Calculated properties

Ra$_{3}$Ba$_{5}$Pb$_{4}$ [Pm]
functional: r²SCAN+rVV10
bulk modulus B$_{0}$: 21 GPa

TiW$_{2}$B$_{6}$ [P6$_{3}$/mmc]
functional: PBE
bulk modulus B$_{0}$: 300 GPa

B1 SrTe
functional: PBEsol
bulk modulus B$_{0}$: 36 GPa
experiment: bulk modulus = 40 GPa (powder, high-pressure X-ray diffraction)

KLuS2 [P63/mmc]
functional: r2SCAN
bulk modulus B$_{0}$: 49 GPa